We ran SevenNet-0 (machine-learned potential) on PtSnTa6 in Pm-3, #200 and found that its mean atomic volume is 18.3 Å^3/atom.
We ran DFT-r2SCAN on AlCa2Pt2 in Immm, #71 (-0.75% uniaxial strain along [001]) and found that its mean atomic volume is 21.2 Å^3/atom.
We ran DFT-HSE06 on AgNiPd4Sn2 in Pmmm, #47 and found that its mean atomic volume is 15.8 Å^3/atom.
When Nb5B3 in P2/m is calculated with DFT-r2SCAN, the mean atomic volume is 13.1 Å^3/atom.
When Ga2Se3 in C2/m, #12 is calculated with r2SCANh, the mean atomic volume is 22.8 Å^3/atom. As measured, Ga2Se3 (Cc) has a volume of 24.56 Å³/atom (diffraction).
We ran PET-OMAD-S (machine-learned potential) on BaRhSi2 in R-3m and found that its mean atomic volume is 21.2 Å^3/atom.
When Br5K2P in C2, #5 is calculated with DFT-PBEsol, the mean atomic volume is 39.3 Å^3/atom.
When HfIn2Ga in I4/mmm is calculated with DFT-r2SCAN, the mean atomic volume is 20.3 Å^3/atom.
When Cu2IrMo4Rh in P4/mmm, #123 is calculated with DFT-HSE06, the mean atomic volume is 14.0 Å^3/atom.
We ran DFT-r2SCAN on Ac7Pt5Tl in Cmcm, #63 and found that its mean atomic volume is 32.9 Å^3/atom.
When CoGaIrSc in F-43m, #216 is calculated with BEEF-vdW, the mean atomic volume is 14.6 Å^3/atom.
We ran DFT-r2SCAN on EuTa2O6 in Pnma and found that its mean atomic volume is 13.0 Å^3/atom. As measured, it has a volume of 13.12 Å³/atom (diffraction).
When BIn4Sb5 in Imm2, #44 is calculated with DFT-r2SCAN, the mean atomic volume is 31.2 Å^3/atom.
We ran DFT-PBEsol on As3BiSe6 in P2_1/m, #11 (+1.5% biaxial strain in the (001) plane) and found that its mean atomic volume is 25.0 Å^3/atom.
When K4NpTa3O12 in Im-3m is calculated with DFT-r2SCAN, the mean atomic volume is 13.4 Å^3/atom.
We ran r2SCAN+rVV10 on GdIn17As6Se36 in P1 and found that its mean atomic volume is 27.4 Å^3/atom.
When N8PuSr3Th3 in R-3m, #166 is calculated with DFT-r2SCAN, the mean atomic volume is 18.6 Å^3/atom.
We ran DFT-r2SCAN on BiMg4NSn in Cmcm, #63 and found that its mean atomic volume is 20.0 Å^3/atom.
When CaIrSc in P4/nmm, #129 is calculated with DFT-r2SCAN, the mean atomic volume is 23.3 Å^3/atom.
We ran DFT-r2SCAN on Cs3IO in Pm-3m, #221 and found that its mean atomic volume is 40.5 Å^3/atom.
When CdGa2SiAs4 in I-42m is calculated with vdW-DF-cx, the mean atomic volume is 24.0 Å^3/atom.
When GeSSc2 in R-3m, #166 is calculated with SCAN, the mean atomic volume is 19.3 Å^3/atom.
When Cl6LiMnNa in P312, #149 is calculated with r2SCAN+U, the mean atomic volume is 22.7 Å^3/atom.
When Au6Ge2Sn in C2/m, #12 is calculated with DFT-r2SCAN, the mean atomic volume is 19.9 Å^3/atom.